DFT results

Measurements on Mn2Sn (P63/mmc) find a volume of 15.48 Å³/atom (diffraction). At the r2SCAN level, Mn2Sn in #139 (remark: doubtful) shows an average volume per atom of 17.1 Å^3/atom.
According to r2SCAN, Ge2SrZn2 in #139 has a magnitude of the Zn quadrupole coupling constant of 6.72 MHz, a highest NQR transition frequency for Zn of 2.02 MHz, a V_zz(Ge) of 7.75 ×10²¹ V/m², an EFG asymmetry parameter η at the Ge site of 0.00, a magnitude of the Ge quadrupole coupling constant of 36.8 MHz and a highest NQR transition frequency for Ge of 6.13 MHz.